Calculated properties

molybdenum diphosphide (#36) by r²SCAN -> maximum phonon energy 67 meV
Tl3TcBr7 (#8) by r2SCAN+rVV10 shifted to the HSE06 gap -> long-wavelength refractive index 2.33, optical dielectric constant 5.43, 589 nm refractive index 2.89, optical anisotropy Δn in the long-wavelength limit 0.085, Δn at 589 nm 0.538, direct-transition absorption onset at α = 1 × 10⁴ cm⁻¹ 2.16 eV
TaCu2Zn3 (#123) by r²SCAN -> elastic shear modulus 65.4 GPa, Young's modulus (Y) 171 GPa, Poisson coefficient 0.31, crystallographic density Dx 10.3 g/cm^3, bulk modulus B 148 GPa, elastic anisotropy (universal index) 1.7
Cr8Co (#139) by r²SCAN -> electric field gradient Vzz at Co -0.39 ×10²¹ V/m², asymmetry parameter of the electric field gradient at Co 0.00, absolute value of the nuclear quadrupole coupling constant of cobalt 3.96 MHz, highest Co NQR frequency 0.848 MHz
bismuth ferrite (#160) by r2SCAN+U -> dω/dP of the highest-frequency phonon 6.1 cm-1/GPa, −∂ln ν/∂ln V for the topmost phonon mode 1.00, γ_min for phonon modes with ω ≥ 50 cm-1 -0.9, elastic bulk modulus 101 GPa [expt.: BiFeO3 (R3c): bulk modulus 100 GPa (powder, synchrotron XRD in a diamond anvil cell at room temperature)]
CuPO4 (#62) by r²SCAN -> volume 13 Å^3/atom
In24Al7SbN32 (001) (#1) by r²SCAN -> E_surf 1.4 J m⁻²
PdGeTeO6 (P-31c) by r2SCAN shifted to the HSE06 gap -> direct-transition absorption onset at α = 1 × 10⁴ cm⁻¹ 3.45 eV, calculated energy difference ΔE (absorption onset minus band gap) 0.07 eV, direct-transition absorption onset at α = 10 × 10⁴ cm⁻¹ 3.50 eV, α_dir(589 nm) 0.00 per μm, maximum theoretical PV efficiency for a 0.5-micrometer-thick absorber (direct absorption only) 1.4 %
ErFeSi (#129) by r2SCAN, from the optical spectrum -> free-carrier plasma energy 2.76 eV
BaBiTaO6 (#163) by r²SCAN -> energy above the ground-state hull 50 meV per atom, atomisation energy per atom 5.60 eV per atom, crystallographic density Dx 6.92 g/cm^3, formation energy per atom including spin-orbit coupling -2.287 eV per atom
Cu2Si (#63) by r²SCAN -> spectral extent of optical hyperbolicity 0.00 eV, mean imaginary part of the interband dielectric function from 800 to 2500 nm 54
TiTaO4 (#109) by PBEsol+U -> optical dielectric constant 5.49, ionic part of the relative permittivity 33.9, refractive index (RI) 2.34, refractive index anisotropy (Δn) 0.065, sub-bandgap reflectance 0.161, electronic polarisability 9.83 Å³ per formula unit
Y2AuTe (#63) by Boltzmann equation in the hybrid HSE06 -> fractional contribution of the wave-like channel to κph at room temperature (BTE, HSE06 force constants) 3.67 %, phonon ⟨Γ/ω⟩ at room temperature (HSE06, BTE) 1.30 %
Ir5Co3 (#123) by PBEsol -> transverse acoustic velocity vT in polycrystalline form 3.275 km/s, Debye temperature from elastic constants 464.0 K
SrCu2S2 (210) (#62), terminated by S over S and Sr, from the bulk band edges by r²SCAN -> conduction band minimum below the vacuum level 3.3 eV
BaBi2O4 (#12), holes in the valence band by r2SCAN + SOC -> S (900 K, doping 1e+18 cm⁻³) 784 μV/K, S (900 K, doping 1e+19 cm⁻³) 586 μV/K, S (900 K, doping 1e+20 cm⁻³) 387 μV/K, S (900 K, doping 1e+21 cm⁻³) 188 μV/K